Computed values

GaSe [P-6m2] / an independent-particle absorption spectrum (r2SCAN, shifted to HSE06's gap) / calculated offset of the absorption edge above E_g 0.25 eV / birefringence Δn at 589 nm 0.064 / n(589 nm) 2.95 [measured: size of the birefringence 0.34, refractive index 2.993 (at 630 nm, in the basal plane, quoted from Abdullaev 1975)]
argutite (GeO2), gap: HSE06, wavelength: 589, thickness: 500 / an independent-particle absorption spectrum (r2SCAN, shifted to HSE06's gap) / calculated offset of the absorption edge above E_g 0.83 eV / n(589 nm) 1.93 / birefringence Δn at 589 nm 0.074 [measured: refractive index 2.05 (tetragonal, rutile); GeO2 (hexagonal, P3121): size of the birefringence 0.04]